Computed values

CoPt2Sc3 in P4/mmm, +1.5% biaxial strain in the (001) plane, other dimensions held | PBEsol | density of states within about 0.2 eV of the Fermi energy 0.599 states/eV per atom | magnetocrystalline anisotropy energy (MAE, easy axis positive) 0.023 meV atom⁻¹ | K_MCA (> 0 for an easy axis) 0.215 MJ/m³ | orbital moment of the most magnetic element 0.046 μ_B | elastic strain energy 6.915 meV atom⁻¹ | mean in-plane stress σ∥ (positive = tensile) 4.467 GPa
GeF4 in I-43m, at 4 GPa | vdW-DF-cx | frequency of the lowest Γ-point optical mode (negative values denote imaginary frequencies) 143.7 cm^-1
Ca3O6Ru in P21/c, at 300 K | r²SCAN | phonon thermal conductivity in the a direction inside one 100 nm grain 2.4 W/(m·K) | phonon thermal conductivity in the b direction inside one 100 nm grain 2.3 W/(m·K) | intragranular κ_lat along the c axis (grain size 100 nm) 2.6 W/(m·K)
Al8Ge in I4/mmm, (110) surface, ending in Al2Ge over 3 Al | r²SCAN | electron work function 4.37 eV
GaSeSn in R-3m | r2SCAN+rVV10 | avg. Im ε_inter for λ from 800 to 2500 nm 5.3
crystalline RuTi on amorphous Al2O3 with 7 O/nm² between them | r2SCAN with HSE06 band edges (remark: a learned potential made the glass; doubtful) | φBp 3.977 eV
Au6La2Si3 in P-62m | r²SCAN | Fermi-level density of states g(EF) in the presence of SOC 0.41 per eV per atom
S2TeZn3 in P3m1 | PET-OMat-S+D3(BJ) (machine-learned potential) | E_f -0.64 eV per atom
CdCs2Ge3S8 in P212121 | vdW-DF-cx | average volume per atom 27.7 Å3/atom; vs experiment: volume 28.32 Å³/atom (293 K, diffraction)
AlFeNbRu in F-43m | r2SCAN + spin-orbit coupling | band gap Eg including spin-orbit coupling (r2SCAN) 0.17 eV
La6RhZn in I4/mmm | r²SCAN | average volume per atom 31.2 Å3/atom
C24H22K2O12P4 in P-1 | r2SCAN+rVV10 | electron m* (∥ a) 3.7 m_0
As2Cu3K2Rb in R-3m | PBEsol | E_f -0.27 eV per atom
Nb2MoTe4 in P-3 | r2SCAN+rVV10 | average volume per atom 25.4 Å3/atom
Ta3Te5 in C2/m | r²SCAN | D_calc 8.84 g/cm³ | signed distance to the hull of all other phases (positive above) 9 meV atom⁻¹ | atomization energy per atom 4.82 eV per atom | D(EF) 0.36 per eV per atom
DyNi4As2 in P42/mnm | r²SCAN | modulus of elasticity in shear 70 GPa | elastic modulus 184 GPa